Simulation summary

With SevenNet-l3i5+D3(BJ) (machine-learned potential), we obtain for a sheet of WSSe [Cm] (1 layer) a cleavage energy Ecl of 0.54 J/m².
With r²SCAN, we obtain for tetragonal NbO2 [I41/a] a ρ of 5.90 g/cm^3, a formation energy with respect to competing phases of -23 meV atom⁻¹ and an atomisation energy per atom of 6.83 eV/atom. When NbO2 (tetragonal, I41/a) is measured, the density is 5.9 g/cm³ (theoretical density) and the cohesive energy is 6.9272 eV per atom (0 K).
With r²SCAN, we obtain for rhombohedral H3AsO3 [R-3] a volume per atom of 11.1 Å³ per atom.
Calculations on AlB2-type MgB2 (uniaxial ε_[11-20] = -1.5%, ε⊥ = 0) with r²SCAN yield a DOS near EF (about ±0.2 eV) of 0.213 states/eV per atom, an average band velocity magnitude at EF of 8.870 10⁵ m/s, an orientationally averaged unscreened plasma frequency of 7.141 eV, a ⟨ρλ⟩ (orientational average) of 9.189 10⁻¹⁶ Ω m², an E_strained − E_unstrained of 2.961 meV atom⁻¹ and a uniaxial normal stress (compression negative) of -6.875 GPa. Experiment gives MgB2 (P6/mmm) a plasma energy of 6.3 eV (roughly, along c, from the spectral weight below 1.7 eV, at room temperature, by ellipsometry and reflectivity, on a single crystal).
Calculations on TiGeO4 [Pmmm] with HSE yield a calculated energy band gap of 3.11 eV.
Calculations on orthorhombic Pb2O(CO3) [P212121] with r2SCAN+rVV10 yield a pressure derivative of the average refractive index (dn/dP) of 38.09 10⁻³ per GPa, a maximum stress-optic coefficient of 11.52 per TPa, a maximum acousto-optic figure of merit M2 for longitudinal waves of 90.2 10⁻¹⁵ s³/kg and a maximum Brillouin figure of merit n⁷p²/(ρv) of 744.2 10⁻⁹ m² s/kg.
Calculations on rhombohedral Na3YF6 [R3] with a switching path (energies and Berry phases in r2SCAN) yield a theoretical polarization switching field of 55.2 MV/cm.
With GGA-PBE, we obtain for tetragonal Ta4Nb2Si3 [I4/mcm] a ρ of 11.25 g/cm^3, a formation energy with respect to competing phases of 12 meV atom⁻¹, an atomisation energy per atom of 7.26 eV/atom and a DOS at EF of 0.56 per eV per atom.
Calculations on orthorhombic SrCdSb2 [Imm2] with r2SCAN+rVV10 yield a ρ of 6.24 g/cm^3, a formation energy with respect to competing phases of 4 meV atom⁻¹ and an atomisation energy per atom of 2.92 eV/atom.
With GGA-PBE, we obtain for cubic Mg4SnN4 [P-43m] (remark: doubtful: the gap is so narrow that the bands may be inverted) a hole conductivity effective mass (directional harmonic mean) of 2.200 m0.
Calculations on an isolated sheet of trigonal BiSbI6 [P312] (2 monolayers) with r2SCAN+D3(BJ) yield a cleavage energy Ecl of 0.18 J/m².
Calculations on hexagonal Au2InSn [P-6m2] (fixed Au2AgSn cell) with GGA-PBEsol yield a bulk resistivity at room temperature of 10.8 μΩ-cm.